DFT results

According to DFT-r2SCAN, cubic VWCrMn in F-43m has an optical reflectivity R at 450 nm of 60 %, an optical reflectivity R at 550 nm of 59 %, an optical reflectivity R at 633 nm of 59 % and an optical reflectivity R at 650 nm of 59 %. At the DFT-HSE06 level, S substituting for O (S(O)) in tetragonal K3(SeO4)F in I4/mcm shows a charge-state transition level (0/2+) referenced to the VBM of 1.22 eV and a charge-state transition level (0/2+) under the CBM of 4.99 eV. At the DFT-r2SCAN level, tetragonal ScZrCN in P4/mmm shows a cell volume per atom of 12.3 Å3/atom. According to DFT-r2SCAN, Ca2RhPt4Ge3 in P-4m2 has an imaginary part of the interband dielectric function at 3 eV of 9.3 and an imaginary part of the interband dielectric function at 5 eV of 8.2. According to r²SCAN+U+rVV10, lanthanum orthoferrite (LaFeO3) has a density ρ of 6.66 g/cc and a decomposition energy (negative if stable) of -101 meV/atom. Measurements on LaFeO3 (Pnma) find a density of 6.705 g/cm³ (orthorhombic perovskite, Pbnm, powder, XRD Rietveld refinement). According to Boltzmann equation in PET-MAD, on a structure that the potential relaxed and DFT didn't, tetragonal AlGeTaO6 in P42nm (temperature: 300) has a relative weight of the Wigner coherence term in κ_lat at 300 K (BTE with an ML interatomic potential) of 4.06 %, a fractional four-phonon scattering rate Γ_4/Γ_tot of heat-carrying phonons at 300 K from the Boltzmann transport equation (BTE) using an ML interatomic potential of 2.9 %, a phonon mean-free-path at a normalised accumulated thermal conductivity of 0.5 at 300 K (Peierls–Boltzmann equation, ML interatomic potential) of 52.1 nm, a κ_L along a at 300 K (MLIP, BTE) of 12.78 W m⁻¹ K⁻¹, a b-axis lattice thermal conductivity at 300 K (machine-learned interatomic potential, phonon BTE) of 12.78 W m⁻¹ K⁻¹ and a c-axis phonon thermal conductivity κ_ph at T = 300 K (Boltzmann transport equation, MLFF) of 10.62 W m⁻¹ K⁻¹. At the a fit to the RPA's screening (on r²SCAN's bands) level, tetragonal Ba6SbP3 in I-42d shows a screening parameter of 1.13 Å⁻¹. According to r²SCAN+U, tetragonal K2AuPuO6 in I4/mmm has a per-atom electron population of the occupied Pu(5f) states of 4.8, a VBM-referenced center of mass of the occupied Pu 5f partial DOS of -2.52 eV, a per-atom electron population of the occupied O(2p) states of 4.6 and a VBM-referenced center of mass of the occupied O 2p partial DOS of -2.77 eV. According to DFT-r2SCAN, triclinic La3SnC in P-1 has a density of states at the Fermi level with spin-orbit coupling of 0.66 per eV per atom. According to MACE-MPA-0 (machine-learned potential), tetragonal LaIrAl3 in I4mm (remark: without LO-TO splitting) has an ω_max(Γ) of 325 1/cm. At the DFT-r2SCAN level, hexagonal Sc2AsTe in P63/mmc shows a one-dimensional r.m.s. amplitude of vibration of scandium atoms at 0 K of 0.046 Å, a one-dimensional r.m.s. amplitude of vibration of arsenic atoms at 0 K of 0.039 Å and a one-dimensional r.m.s. amplitude of vibration of tellurium atoms at 0 K of 0.035 Å. At the r²SCAN+U level, Pu2Te4O11Cl2 in P-1 shows a cell volume per atom of 18.7 Å3/atom. Measurements on it find a volume of 18.07 Å³/atom (100 K, diffraction).